First-principles data

- trigonal HfTiCN (P3m1): DFT-PBEsol ρ × λ (directional average) 11.26 10⁻¹⁶ Ω m², basal-plane resistivity scaling figure of merit (ρ0λ) 14.03 10⁻¹⁶ Ω m², ρ0 × λ (∥ c) 8.070 10⁻¹⁶ Ω m², Hill-averaged Poisson ratio 0.365; vs experiment: HfTiCN (alloy, Fm-3m): Poisson's ratio = 0.21 (sound velocity)
- tetragonal TiMo2Al (P4/mmm): DFT-PBEsol ρ × λ (directional average) 10.21 10⁻¹⁶ Ω m², basal-plane resistivity scaling figure of merit (ρ0λ) 18.07 10⁻¹⁶ Ω m², ρ0 × λ (∥ c) 5.463 10⁻¹⁶ Ω m², Hill-averaged Poisson ratio 0.303, longitudinal sound speed in the polycrystalline material 6.138 km s⁻¹, transverse acoustic velocity vT in polycrystalline form 3.265 km s⁻¹
- gamma titanium aluminide: DFT-r2SCAN ρ × λ (directional average) 9.155 10⁻¹⁶ Ω m², basal-plane resistivity scaling figure of merit (ρ0λ) 8.521 10⁻¹⁶ Ω m², ρ0 × λ (∥ c) 10.75 10⁻¹⁶ Ω m², Hill-averaged Poisson ratio 0.233, longitudinal sound speed in the polycrystalline material 7.643 km s⁻¹, transverse acoustic velocity vT in polycrystalline form 4.511 km s⁻¹; vs experiment: TiAl (γ, P4/mmm): Poisson's ratio = 0.238
- NbRuPtCu (P4mm): DFT-PBEsol ρ × λ (directional average) 26.38 10⁻¹⁶ Ω m², basal-plane resistivity scaling figure of merit (ρ0λ) 27.23 10⁻¹⁶ Ω m², ρ0 × λ (∥ c) 24.82 10⁻¹⁶ Ω m², Hill-averaged Poisson ratio 0.345
- hexagonal IrCu (P-6m2): DFT-PBEsol ρ × λ (directional average) 6.413 10⁻¹⁶ Ω m², basal-plane resistivity scaling figure of merit (ρ0λ) 5.922 10⁻¹⁶ Ω m², ρ0 × λ (∥ c) 7.689 10⁻¹⁶ Ω m², Hill-averaged Poisson ratio 0.336, longitudinal sound speed in the polycrystalline material 4.945 km s⁻¹, transverse acoustic velocity vT in polycrystalline form 2.458 km s⁻¹
- hexagonal Mo2CGe (P-6m2): DFT-PBEsol ρ × λ (directional average) 14.21 10⁻¹⁶ Ω m², basal-plane resistivity scaling figure of merit (ρ0λ) 18.18 10⁻¹⁶ Ω m², ρ0 × λ (∥ c) 9.892 10⁻¹⁶ Ω m², Hill-averaged Poisson ratio 0.257, longitudinal sound speed in the polycrystalline material 7.175 km s⁻¹, transverse acoustic velocity vT in polycrystalline form 4.102 km s⁻¹
- L10 PdAg (P4/mmm): DFT-PBEsol ρ × λ (directional average) 9.190 10⁻¹⁶ Ω m², basal-plane resistivity scaling figure of merit (ρ0λ) 8.303 10⁻¹⁶ Ω m², ρ0 × λ (∥ c) 11.69 10⁻¹⁶ Ω m², Hill-averaged Poisson ratio 0.355, longitudinal sound speed in the polycrystalline material 4.433 km s⁻¹, transverse acoustic velocity vT in polycrystalline form 2.101 km s⁻¹
- TaTiRu2 (P4/mmm): DFT-PBEsol ρ × λ (directional average) 9.406 10⁻¹⁶ Ω m², basal-plane resistivity scaling figure of merit (ρ0λ) 10.74 10⁻¹⁶ Ω m², ρ0 × λ (∥ c) 7.529 10⁻¹⁶ Ω m², Hill-averaged Poisson ratio 0.345, longitudinal sound speed in the polycrystalline material 5.514 km s⁻¹, transverse acoustic velocity vT in polycrystalline form 2.685 km s⁻¹
- tetragonal TaNb2 (I4/mmm): DFT-PBEsol ρ × λ (directional average) 4.512 10⁻¹⁶ Ω m², basal-plane resistivity scaling figure of merit (ρ0λ) 4.237 10⁻¹⁶ Ω m², ρ0 × λ (∥ c) 5.187 10⁻¹⁶ Ω m², Hill-averaged Poisson ratio 0.386, longitudinal sound speed in the polycrystalline material 4.686 km s⁻¹, transverse acoustic velocity vT in polycrystalline form 2.023 km s⁻¹
- tetragonal nickel monoaluminide (P4/mmm), using the NiCu cell parameters: AM05 ρ × λ (directional average) 8.359 10⁻¹⁶ Ω m², basal-plane resistivity scaling figure of merit (ρ0λ) 11.34 10⁻¹⁶ Ω m², ρ0 × λ (∥ c) 5.478 10⁻¹⁶ Ω m²
- tetragonal TiAgAl (I4mm): DFT-PBEsol ρ × λ (directional average) 15.72 10⁻¹⁶ Ω m², basal-plane resistivity scaling figure of merit (ρ0λ) 14.42 10⁻¹⁶ Ω m², ρ0 × λ (∥ c) 19.21 10⁻¹⁶ Ω m², Hill-averaged Poisson ratio 0.282, longitudinal sound speed in the polycrystalline material 5.693 km s⁻¹, transverse acoustic velocity vT in polycrystalline form 3.137 km s⁻¹
- tetragonal ordered Ta0.5Nb0.5Ru (P4/mmm): DFT-PBEsol ρ × λ (directional average) 7.551 10⁻¹⁶ Ω m², basal-plane resistivity scaling figure of merit (ρ0λ) 7.788 10⁻¹⁶ Ω m², ρ0 × λ (∥ c) 7.118 10⁻¹⁶ Ω m², Hill-averaged Poisson ratio 0.345, longitudinal sound speed in the polycrystalline material 5.418 km s⁻¹, transverse acoustic velocity vT in polycrystalline form 2.638 km s⁻¹
- tetragonal NbSiC2 (P-4m2): DFT-PBEsol ρ × λ (directional average) 10.12 10⁻¹⁶ Ω m², basal-plane resistivity scaling figure of merit (ρ0λ) 9.018 10⁻¹⁶ Ω m², ρ0 × λ (∥ c) 13.38 10⁻¹⁶ Ω m², Hill-averaged Poisson ratio 0.386, longitudinal sound speed in the polycrystalline material 7.312 km s⁻¹, transverse acoustic velocity vT in polycrystalline form 3.156 km s⁻¹
- WMoCAl (P3m1): DFT-PBEsol ρ × λ (directional average) 11.24 10⁻¹⁶ Ω m², basal-plane resistivity scaling figure of merit (ρ0λ) 8.892 10⁻¹⁶ Ω m², ρ0 × λ (∥ c) 23.82 10⁻¹⁶ Ω m², Hill-averaged Poisson ratio 0.284, longitudinal sound speed in the polycrystalline material 6.228 km s⁻¹, transverse acoustic velocity vT in polycrystalline form 3.419 km s⁻¹
- ZrTaSi2 (P4/mmm): DFT-PBEsol ρ × λ (directional average) 13.22 10⁻¹⁶ Ω m², basal-plane resistivity scaling figure of merit (ρ0λ) 12.96 10⁻¹⁶ Ω m², ρ0 × λ (∥ c) 13.75 10⁻¹⁶ Ω m², Hill-averaged Poisson ratio 0.319, longitudinal sound speed in the polycrystalline material 5.377 km s⁻¹, transverse acoustic velocity vT in polycrystalline form 2.771 km s⁻¹
- TiTaC (R3m): DFT-PBEsol ρ × λ (directional average) 10.09 10⁻¹⁶ Ω m², basal-plane resistivity scaling figure of merit (ρ0λ) 11.70 10⁻¹⁶ Ω m², ρ0 × λ (∥ c) 7.910 10⁻¹⁶ Ω m², Hill-averaged Poisson ratio 0.394
- trigonal AlIrAgCu (P3m1): DFT-PBEsol ρ × λ (directional average) 9.591 10⁻¹⁶ Ω m², basal-plane resistivity scaling figure of merit (ρ0λ) 8.839 10⁻¹⁶ Ω m², ρ0 × λ (∥ c) 11.56 10⁻¹⁶ Ω m², Hill-averaged Poisson ratio 0.319, longitudinal sound speed in the polycrystalline material 4.809 km s⁻¹, transverse acoustic velocity vT in polycrystalline form 2.480 km s⁻¹